## Sr5Au2Zn (#140)
DFT-r2SCAN results
energy above hull: 7 meV/atom
cohesive energy: 2.65 eV/atom
states at Fermi level: 0.55 per eV per atom
unenhanced Sommerfeld coefficient: 10.40 mJ/(mol K²)
density: 5.40 g/cm³
formation energy with spin-orbit coupling: -0.490 eV/atom

## PuRuAsH2 (#63)
DFT-r2SCAN results
energy above hull: 0.0 meV/atom
cohesive energy: 4.04 eV/atom
states at Fermi level: 0.51 per eV per atom
unenhanced Sommerfeld coefficient: 6.05 mJ/(mol K²)
density: 11.28 g/cm³
formation energy with spin-orbit coupling: -0.616 eV/atom

## Mg2Zn3Ga2 (C2/m)
DFT-r2SCAN results
energy above hull: 84 meV/atom
cohesive energy: 1.99 eV/atom
states at Fermi level: 0.25 per eV per atom
unenhanced Sommerfeld coefficient: 4.13 mJ/(mol K²)
density: 5.22 g/cm³

## Zr3NiIrAuAl3 (#174)
DFT-r2SCAN results
energy above hull: 3 meV/atom
cohesive energy: 5.61 eV/atom
states at Fermi level: 0.25 per eV per atom
unenhanced Sommerfeld coefficient: 5.22 mJ/(mol K²)
density: 8.57 g/cm³
formation energy with spin-orbit coupling: -0.842 eV/atom

## ScFeP (#62)
DFT-r2SCAN results
energy above hull: 62 meV/atom
cohesive energy: 5.09 eV/atom
states at Fermi level: 0.19 per eV per atom
unenhanced Sommerfeld coefficient: 1.38 mJ/(mol K²)
density: 5.05 g/cm³

## VP2 (C2/m)
DFT-r2SCAN results
energy above hull: 0.0 meV/atom
cohesive energy: 4.47 eV/atom
states at Fermi level: 0.11 per eV per atom
unenhanced Sommerfeld coefficient: 0.75 mJ/(mol K²)
density: 4.59 g/cm³
measured: density = 4.557 g/cm³ (X-ray)

## Zr2FeRh (#123)
DFT-r2SCAN results
energy above hull: 45 meV/atom
cohesive energy: 5.84 eV/atom
states at Fermi level: 0.56 per eV per atom
unenhanced Sommerfeld coefficient: 5.32 mJ/(mol K²)
density: 8.32 g/cm³

## VFe2Ru (#216)
DFT-r2SCAN results
energy above hull: 36 meV/atom
cohesive energy: 5.22 eV/atom
states at Fermi level: 0.36 per eV per atom
unenhanced Sommerfeld coefficient: 3.40 mJ/(mol K²)
density: 8.65 g/cm³

## MgFePd6 (#123)
DFT-r2SCAN results
energy above hull: 7 meV/atom
cohesive energy: 4.18 eV/atom
states at Fermi level: 0.78 per eV per atom
unenhanced Sommerfeld coefficient: 14.64 mJ/(mol K²)
density: 10.1 g/cm³

## Zr3Rh2Zn (#123)
DFT-r2SCAN results
energy above hull: 48 meV/atom
cohesive energy: 5.54 eV/atom
states at Fermi level: 0.71 per eV per atom
unenhanced Sommerfeld coefficient: 10.08 mJ/(mol K²)
density: 8.44 g/cm³

## Sc6Ni16Si7 (#225)
DFT-r2SCAN results
energy above hull: 0.0 meV/atom
cohesive energy: 5.29 eV/atom
states at Fermi level: 0.66 per eV per atom
unenhanced Sommerfeld coefficient: 45.0 mJ/(mol K²)
density: 6.38 g/cm³

## Mg2AgAu3 (#12)
DFT-r2SCAN results
energy above hull: 74 meV/atom
cohesive energy: 3.13 eV/atom
states at Fermi level: 0.24 per eV per atom
unenhanced Sommerfeld coefficient: 3.48 mJ/(mol K²)
density: 11.75 g/cm³
formation energy with spin-orbit coupling: -0.373 eV/atom

## Sc6AuBi2 (#189)
DFT-r2SCAN results
energy above hull: 29 meV/atom
cohesive energy: 4.22 eV/atom
states at Fermi level: 0.61 per eV per atom
unenhanced Sommerfeld coefficient: 13.05 mJ/(mol K²)
density: 6.83 g/cm³
formation energy with spin-orbit coupling: -0.644 eV/atom

## ScMgNi2 (P4/mmm)
DFT-r2SCAN results
energy above hull: 74 meV/atom
cohesive energy: 4.05 eV/atom
states at Fermi level: 0.57 per eV per atom
unenhanced Sommerfeld coefficient: 5.40 mJ/(mol K²)
density: 5.26 g/cm³

## VO2 (#61)
DFT-r2SCAN results
energy above hull: 16 meV/atom
cohesive energy: 6.07 eV/atom
states at Fermi level: 0.07 per eV per atom
unenhanced Sommerfeld coefficient: 0.48 mJ/(mol K²)
density: 4.51 g/cm³
measured: VO2 (monoclinic, P21/c): cohesive energy = 5.9241 eV per atom (0 K); VO2 (P21/c): density = 4.65 g/cm³ (specific gravity)

## cubic Laves phase SrRh2
DFT-r2SCAN results
energy above hull: 0.0 meV/atom
cohesive energy: 4.50 eV/atom
states at Fermi level: 0.78 per eV per atom
unenhanced Sommerfeld coefficient: 5.52 mJ/(mol K²)
density: 8.56 g/cm³
measured: Sommerfeld coefficient = 27.3 mJ/(mol K²) (by heat capacity, on a polycrystal), density = 8.605 g/cm³ (Cu2Mg type (C15))

## LaY4Te6 (#63)
r2SCAN+rVV10 results
energy above hull: 21 meV/atom
cohesive energy: 5.01 eV/atom
states at Fermi level: 0.38 per eV per atom
unenhanced Sommerfeld coefficient: 9.8 mJ/(mol K²)
density: 6.12 g/cm³
formation energy with spin-orbit coupling: -1.673 eV/atom

## Sr8Rh3TiO16 (#121)
DFT-r2SCAN results
energy above hull: 0.0 meV/atom
cohesive energy: 5.39 eV/atom
states at Fermi level: 0.32 per eV per atom
unenhanced Sommerfeld coefficient: 21.3 mJ/(mol K²)
density: 5.70 g/cm³

## Sc6Pd2S (P21/c)
DFT-r2SCAN results
energy above hull: 77 meV/atom
cohesive energy: 4.76 eV/atom
states at Fermi level: 0.94 per eV per atom
unenhanced Sommerfeld coefficient: 19.89 mJ/(mol K²)
density: 4.49 g/cm³

## Y3Rh4In (#166)
DFT-r2SCAN results
energy above hull: 17 meV/atom
cohesive energy: 5.39 eV/atom
states at Fermi level: 0.38 per eV per atom
unenhanced Sommerfeld coefficient: 7.20 mJ/(mol K²)
density: 8.69 g/cm³

## LaMgAl (Imma)
DFT-r2SCAN results
energy above hull: 4 meV/atom
cohesive energy: 3.43 eV/atom
states at Fermi level: 0.48 per eV per atom
unenhanced Sommerfeld coefficient: 3.36 mJ/(mol K²)
density: 4.24 g/cm³

## YFe2BC (#63)
DFT-r2SCAN results
energy above hull: 101 meV/atom
cohesive energy: 5.72 eV/atom
states at Fermi level: 0.29 per eV per atom
unenhanced Sommerfeld coefficient: 3.45 mJ/(mol K²)
density: 6.22 g/cm³

## Ag5Sb (#12)
DFT-r2SCAN results
energy above hull: 58 meV/atom
cohesive energy: 2.76 eV/atom
states at Fermi level: 0.31 per eV per atom
unenhanced Sommerfeld coefficient: 4.32 mJ/(mol K²)
density: 9.78 g/cm³
formation energy with spin-orbit coupling: 0.060 eV/atom

## SrPtCuIn5 (#44)
DFT-r2SCAN results
energy above hull: 36 meV/atom
cohesive energy: 3.36 eV/atom
states at Fermi level: 0.30 per eV per atom
unenhanced Sommerfeld coefficient: 5.60 mJ/(mol K²)
density: 8.22 g/cm³
formation energy with spin-orbit coupling: -0.439 eV/atom